Simulation summary

[DFT-PBEsol] calcite-type magnesium carbonate, at 6 GPa (remark: without LO-TO splitting): highest optical phonon frequency at Γ = 1476 cm^-1; vs measured: MgCO3 (R-3c) at ambient pressure: highest zone-centre phonon 1446 cm⁻¹ (single crystal, Raman)
[HSE06@PBE] Ge5SiN8 in No. 6, +0.5% uniaxial strain along [010]: theoretical energy gap = 3.98 eV
[DFT-r2SCAN] Ta2NiH (tantalum nickel hydride) in No. 9: total magnetic moment per atom = 0.00 μB/atom
[PBE+D3(BJ)] CdZnSe2 (cadmium zinc selenide) in No. 115, -1% uniaxial strain along [001]: theoretical direct band gap = 0.845 eV; vs measured: unstrained CdZnSe2 (alloy, F-43m): band gap 2.1 eV (experimental value quoted from Adachi's 2009 compilation)
[DFT-PBE] tetragonal CsAuCl3 in I4/mmm: total magnetic moment per atom = 0.00 μB/atom
[DFT-r2SCAN] intermetallic Pd3ZnIn2 in No. 123: total magnetic moment per atom = 0.00 μB/atom
[DFT-r2SCAN] K2Cd(N3)4 in No. 121: volume = 30.0 Å³ per atom
[LDA (VWN)] HfSiC2 in P3m1: mh* (harmonic average over directions) = 0.864 m_0
[DFT-HSE06] Al3BO6 in P21: theoretical smallest direct band-gap energy Eg,dir = 7.82 eV, ρ = 3.80 g/cm3, energy relative to competing phases = 49 meV/atom
[DFT-r2SCAN] TaOsSi (tantalum osmium silicide) in No. 189: ΔHf = -0.58 eV/atom
[GW (G0W0@PBE)] GaAlN2 (gallium aluminum nitride) in No. 156, +2% biaxial strain in the (11-20) plane: theoretical direct band gap = 3.839 eV
[DFT-r2SCAN] Li2GeSiO4 in No. 8: total magnetic moment per atom = 0.00 μB/atom
[DFT (LDA)] RuO2 in P42/mnm: lowest Γ-point phonon frequency excluding acoustic modes (imaginary reported as negative) = 168.8 cm^-1
[DFT-r2SCAN] Na2Ti3O7 (disodium trititanate) in No. 11: ν of the most intense IR absorption = 432 cm^-1, maximum IR mode intensity = 3520 km/mol per formula unit, total integrated infrared absorption intensity per unit volume = 103.89 km/mol per Å³, IR intensity ratio I_max/ΣI = 23 %, highest Γ-point phonon frequency without LO–TO splitting = 910 cm^-1
[HSE06+D3] LuBr3 in P63/mmc: volume = 35.2 Å³ per atom
[r²SCAN+rVV10] Ba2CuUO6 (barium copper uranium oxide) in No. 87: volume = 14.6 Å³ per atom
[VASP (PBEsol)] MoS2:Ti ([Ti] = 10^19.8 cm⁻³, growth temperature 1100 °C, anion share 0.76): thermal ionisation energy of the acceptor = 0.215 eV, solid solubility as log10(atoms/cm³) = 19.72, chemical potential excess over saturation = 0.0410 eV
[r²SCAN+rVV10] PbLa2S4 in P2221: ρ = 6.03 g/cm3, energy relative to competing phases = 2 meV/atom, cohesive energy per atom = 5.41 eV/atom
[VASP (PBEsol with hybrid band edges)] AlSb:Be ([Be] = 10^19.3 cm⁻³, growth temperature 900 °C, anion share 1): base-10 logarithm of the hole concentration per cm³ = 19.28, chemical potential excess over saturation = -0.152 eV
[PBEsol+DMFT at 600 K with no U on the anions] pyrochlore Lu2V2O7, double counting: following, kelvin: 600: minimum of the magnetic-ion character at the VBM and at the CBM (DMFT, 0 if gapless or if the gap is set by a wide band) = 81 %
[r²SCAN+rVV10] Y2GeI2 in R-3m: DOS effective mass of electrons mde = 1.93 m_0, smallest principal value of the conduction-band effective mass tensor = 0.26 m_0, heaviest principal electron mass = 10.71 m_0, splitting between the lowest and next conduction bands at the conduction band minimum = 2.44 eV, valence-band DOS effective mass = 1.96 m_0, hole effective mass in the lightest direction = 0.64 m_0
[r²SCAN+rVV10] IrTe2I in No. 45: ΔHf = -0.34 eV/atom
[DFT (LDA)] intermetallic ScPt2Sn in No. 225: density of states within about 0.2 eV of the Fermi energy = 0.510 states/eV per atom, ⟨vF⟩ = 6.348 10⁵ m/s, single-crystal elastic constant C11 = 166.6 GPa, single-crystal elastic constant C12 = 177.2 GPa, single-crystal elastic constant C44 = 59.94 GPa
[r²SCAN+rVV10] KNbOCl4 in C2: exfoliation energy = 12.9 meV Å⁻², electron affinity (EA) of the free-standing layer = 5.37 eV